Compound; Space group; Case; Functional; Remark; Result; observed
C12H15Cl2O4P; P2_1; -; r²SCAN+rVV10; -; "formation energy relative to the convex hull 179 meV/atom; cohesive energy (E_coh) 4.65 eV atom⁻¹; mass per unit volume 1.56 g/cc"; -
Aea2 Si2CN4(100) on Fm-3m PbSe(110); -; -; r²SCAN+rVV10 with HSE06 band edges; -; "valence band offset ΔE_v (positive if lower in PbSe) -2.02 eV; conduction band offset ΔE_c (positive if lower in PbSe) 3.44 eV"; -
ordered W0.75Mo0.25Te2; P-6m2; -; r²SCAN+rVV10; -; bulk modulus 40 GPa; -
Ni4PdAlAs; P4/mmm; -; r2SCAN; -; "unscreened Drude plasma energy 2.93 eV; lowest of the three principal unscreened plasma energies 2.75 eV; lowest bulk plasmon energy 17.04 eV; plasmonic quality factor −ε_1/ε_2 at 633 nm 0.44; absorptance averaged over the solar spectrum in the opaque limit 36 %; visible transmittance T_vis at a film thickness of 10 nm 22 %"; -
ordered Sn0.375Si0.125Ge0.5; Amm2; neutral antisite Si on the Ge sublattice (site 2 of 3), 32-atom cell, from the pure elements; r2SCAN; -; defect formation enthalpy ΔH_f 0.11 eV; -
BaAuCmSe3; Cmcm; -; r²SCAN+rVV10 shifted to the HSE06 gap; -; "theoretical excess of the optical onset over the energy gap 0.27 eV; direct absorption onset at α = 10 μm⁻¹ 2.94 eV; linear absorption coefficient (direct transitions, 589 nm) 0.00 per μm; ideal solar conversion efficiency of a 0.5 micron thick PV cell without phonon-assisted absorption 14.8 %"; -
ordered Cs0.5Rb0.5MgP; P4mm; -; r2SCAN; -; "wavenumber of the lowest-lying optical phonon at the Brillouin zone centre (negative if imaginary) 65.43 1/cm; isotropic average of the lattice thermal conductivity tensor at room temperature 3.101 W/(m·K); phonon thermal conductivity perpendicular to the c-axis at room temperature 4.241 W/(m·K); c-axis lattice thermal conductivity at room temperature 0.821 W/(m·K); isotopically pure lattice thermal conductivity κ_pure at room temperature, averaged over x, y and z 3.136 W/(m·K)"; -
HgGeF6; R-3; -; an optimally tuned hybrid (PBE-based); -; "short-range HFX fraction α_SR (tuned) 40.1 %; Wannier spread Ω of the orbital used for tuning 0.54 Å²"; -
KTaO3/Sr0.5Pb0.5Zr0.5Sn0.5O3 interface on a (001) KTaO3 substrate; -; -; a dielectric-dependent hybrid with spin–orbit coupling; -; "valence band offset ΔE_v (positive if lower in Sr0.5Pb0.5Zr0.5Sn0.5O3) -0.773 eV; theoretical band gap of KTaO3 3.775 eV; theoretical band gap of Sr0.5Pb0.5Zr0.5Sn0.5O3 4.127 eV"; -
Y2Ni12P7; P-3; -; r2SCAN; -; DOS at E_F 0.51 per eV per atom; -
K2Pd3US6; Fmmm; -; PBEsol+U; -; "frequency ω of the strongest infrared-active mode 250 1/cm; intensity of the strongest infrared line 315 km/mol; summed IR intensity ΣI_IR 1559 km/mol; ω_LO,max 353 1/cm"; -
Sb56Te44 glass; -; -; r²SCAN+rVV10; a learned potential made the glass; "mass density ρ_m 5.978 g/cc; Young modulus 23.446 GPa; mean coordination 2.783; bond length averaged over all bonds 2.902 Å; formation energy per atom (E_form) 0.043 eV atom⁻¹"; -
Ca2LaNbO6; R3; Eu atom occupying a Ca lattice site, site 3a at 0 0 0; HSE06; -; "transition level ε(+1/0) measured from the VBM 3.63 eV; transition level ε(+1/0) measured down from the CBM 1.70 eV"; -
In2GeS4; Pnma; at 300 K; r2SCAN; -; "median speed of heat-carrying phonons along the lowest-κ direction 1.4 km/s; median relaxation time of heat-carrying phonons along the lowest-κ direction 31 ps"; -
Nb2SiTe4; P-1; -; HSE06; -; "theoretical smallest direct gap 0.63 eV; theoretical electronic band gap E_g with SOC included 0.35 eV; theoretical min. direct gap (incl. SOC) 0.60 eV"; Nb2SiTe4 (monoclinic layered, P21/c): band gap 0.39 eV (77 K, scanning tunnelling spectroscopy)
Ca8Pt2Bi; C2/m; -; r2SCAN; -; "electric field gradient V_zz at Bi 31.1 ×10²¹ V/m²; η_Q(Bi) 0.65; Bi quadrupolar coupling constant C_Q (absolute value) 318 MHz; highest NQR transition frequency for Bi 51.1 MHz"; -
Mg3Pd4Bi; R-3m; -; r²SCAN+rVV10; -; net magnetization 0.00 μ_B/atom; -
K2ZnSb; R3m; -; r2SCAN; -; "shear elastic modulus 7 GPa; Young modulus 18 GPa"; -
NiSi2; Fm-3m; -; r2SCAN; -; "−ΔE for reaction with Mg(s) 0.33 eV per Mg atom; first-step mass gain due to Mg uptake 7.1 %"; -
Fd-3m LuIr2(100) on I-42m Cu2HgGeS4(001); -; -; r²SCAN+rVV10 with HSE06 band edges; this method failed a lab check: a barrier's change between two metals on one substrate; "Schottky barrier Φ_n 0.562 eV; Schottky barrier Φ_p 0.522 eV"; -
Cr3O8; Pnnm; -; r²SCAN+U shifted to the HSE06 gap; -; "n_∞ 2.47; high-frequency dielectric constant 6.10; refractive index at 589 nm 3.42; long-wavelength birefringence 0.281; birefringence at 589 nm 1.559; direct absorption onset at α = 1 μm⁻¹ 1.58 eV"; -
Cd3BeTe4; P-43m; Be vacancy, in the growth that favours it most; r²SCAN+rVV10 with HSE06 band edges; further charges may be stable; ΔE_f(q = -2) with the Fermi energy at the VBM 2.52 eV; -
pyrochlore scandium pyrosilicate; -; Si interstitial, in the growth that favours it most; r²SCAN with HSE06 band edges; further charges may be stable; "ΔE_f(q = +4) with the Fermi energy at the VBM -8.00 eV; ΔE_f(q = +3) with the Fermi energy at the VBM -3.30 eV; ΔE_f(q = +1) with the Fermi energy at the VBM 4.97 eV; ΔE_f(q = 0) with the Fermi energy at the VBM 9.39 eV"; -
SrCuSn3; I4mm; -; r2SCAN; -; "avg. Bader charge (Sr) 1.42 e; avg. Bader charge (Cu) -0.38 e; avg. Bader charge (Sn) -0.35 e"; -
LaY3O6; Ia-3; (111)-oriented surface, outermost layer 3 O, subsurface 6 O, from the bulk band edges; HSE06; -; conduction band minimum below the vacuum level 0.94 eV; -
SbTeSe; C2/m; (100)-oriented surface, outermost layer Te, subsurface Se; r²SCAN+rVV10; -; displacement of surface tellurium atoms away from the middle of the slab -0.46 Å; -
C10H16O4; P-1; -; r²SCAN+rVV10; -; "electron occupation of the 2p subshell per carbon atom 2.8; mean energy of the filled carbon 2p states measured from the valence band edge -4.63 eV; electron occupation of the 1s subshell per hydrogen atom 0.7; mean energy of the filled hydrogen 1s states measured from the valence band edge -4.90 eV; electron occupation of the 2p subshell per oxygen atom 4.7; mean energy of the filled oxygen 2p states measured from the valence band edge -3.61 eV"; -
AuSbPo; C2/c; -; r²SCAN+rVV10; -; bulk resistivity times mean free path along the axis where the product is largest 775 ×10⁻¹⁶ Ω m²; -
rock-salt zinc monoxide; Fm-3m; +0.75% uniaxial strain along [001]; QSGW; doubtful: the differences between the cells may be largely numerical noise or rounding; theoretical VBM–CBM gap 3.71 eV; unstrained ZnO (phase not stated): band gap 3.35 eV (bulk literature value)
alpha-aluminum(III) oxide; -; Cu–C defect pair (Cu_i–C_O); HSE06; "the host may rearrange around C_O–Cu_i(+3); a level of C_O–Cu_i may be missing"; "transition level ε(+3/+1) measured from the VBM 2.41 eV; transition level ε(+3/+1) measured down from the CBM 5.70 eV"; -
ordered Hf0.25Zr0.75Sb; P3m1; -; r2SCAN; -; "absorptive part of the interband relative permittivity at 0.5 eV 47; absorptive part of the interband relative permittivity at 0.75 eV 40; absorptive part of the interband relative permittivity at 1 eV 40; absorptive part of the interband relative permittivity at 1.25 eV 28; absorptive part of the interband relative permittivity at 1.5 eV 22; absorptive part of the interband relative permittivity at 2 eV 13"; -
Tl2CaMnCl6; R-3; -; r²SCAN+U+rVV10; -; "electric field gradient V_zz at Tl 5.60 ×10²¹ V/m²; η_Q(Tl) 0.00; electric field gradient V_zz at Ca 0.76 ×10²¹ V/m²; η_Q(Ca) 0.00; Ca quadrupolar coupling constant C_Q (absolute value) 0.747 MHz; highest NQR transition frequency for Ca 0.160 MHz"; -